- hexagonal Ti(0001)/GaSe(0001) [P-6m2] junction: r2SCAN+rVV10 (remark: this method failed a lab check: work of separation) work of separation (WoS) 2.04 J/m2
- ZrTe₃ (Cmcm): r2SCAN+rVV10 calculated SOC-corrected band gap 0.00 eV; vs measured: ZrTe3 (monoclinic, P21/m): band gap 0 eV (a metal, no gap)
- CuNiGaF6 (P-31c): r2SCAN+U occupation n_4p per Ga atom 0.5, mean energy of the filled gallium 4p states measured from the valence band edge -8.53 eV, occupation n_2p per F atom 5.6, mean energy of the filled fluorine 2p states measured from the valence band edge -7.20 eV
- Rh₄Zn₃Al (I4/mmm): r²SCAN formation energy per atom -0.65 eV/atom
- SrZnO2 (Pnma): HSE06 calculated energy band gap 3.89 eV; vs measured: SrZnO2 (Pnma): band gap 3.95 eV (nanostructure, optical absorption edge)
- Ni₄VSi₃ (Cmm2): PBEsol (remark: without LO-TO splitting) ω_max(Γ) 412 cm⁻¹
- LaMgAuZn2 (Imm2): r²SCAN incompressibility 70 GPa
- RbNd₂PTe₂ (P-3m1): HSE06 (remark: 4f levels left out) calculated minimum direct band gap 1.55 eV, calculated SOC-corrected band gap 0.48 eV
- Rb₃CeNb₂O₈ (P-3m1): HSE06 largest sphere-integrated Ce moment magnitude 0.94 μB
- C₇H₅N (Pc): r2SCAN+rVV10 shifted to the HSE06 gap n∞ 1.84, electronic contribution to the dielectric constant 3.37, refractive index at 589 nm 1.90, long-wavelength refractive-index anisotropy 0.423, birefringence at 589 nm 0.480, Abbe number (νd) 18
- monoclinic ZrO₂ (P2₁/c), Zn at the Zr position (Zn_Zr): HSE06 (−2/0) CTL above the VBM 1.38 eV, (−2/0) CTL below the CBM 3.87 eV
- YAl₃O₆ (R-3): r²SCAN V/N 10.5 Å³ per atom
- OsBrCl₃ (P2₁/c): r2SCAN+rVV10 ⟨V_Bader⟩(Os) 14.3 Å3, ⟨V_Bader⟩(Br) 34.0 Å3, ⟨V_Bader⟩(Cl) 25.6 Å3
- Pt₅ZnAs (P4/mmm): r2SCAN+rVV10 G-modulus 77 GPa, Young modulus 208 GPa
- ZrMo2O8 (Pmn21): GW (G0W0@r2SCAN) calculated energy band gap 5.44 eV
- PtO (P42/mmc): r²SCAN wavelength of the reflectance dip 660 nm, reflectance at the local minimum of the reflection spectrum 28 %
- ScPt₂In (P4/mmm): PBEsol frequency of the lowest Γ-point optical mode (negative values denote imaginary frequencies) 89.43 cm⁻¹
- MgPb₂SnTe₄ (P2/m): r²SCAN hole conductivity effective mass (directional harmonic mean) 0.066 m_e
- Fe₅Ga₃Sn₂ (Cmcm): r²SCAN total spin magnetic moment with spin-orbit coupling 11.72 μB per formula unit
- Na₂BeB₂O₅ (C2/c), Si at the B position (Si_B): r2SCAN with HSE06 band edges ZPL (h⁺ capture at q = -1) 4.33 eV, structural relaxation energy after a defect of charge -1 captures a hole 1.85 eV, avg. phonon energy (h⁺ capture at q = -1) 90 meV, S (Huang–Rhys, lower bound) for h⁺ capture at q = -1 20.5, classical hole capture barrier from the configuration coordinate diagram (initial charge -1) 0.82 eV, free-to-bound emission peak (radiative hole capture, initial q = -1) 2.47 eV
- Nb₃Pd₂ (I4/mmm): r²SCAN average QTAIM charge of Nb 0.60 e, average QTAIM charge of Pd -0.90 e
- Ba2IrO6 (Fm-3m): HISS calculated energy band gap 0.00 eV
- RuIrTeO6 (P21/c): r2SCAN+rVV10 ρ 8.43 g cm⁻³, decomposition energy ΔEd (compound minus competing phases) 127 meV per atom, E_coh 4.76 eV/atom, DOS at EF 0.09 per eV per atom
- Eu2BiH (P4/nmm): r2SCAN+rVV10 V/N 25.4 Å³ per atom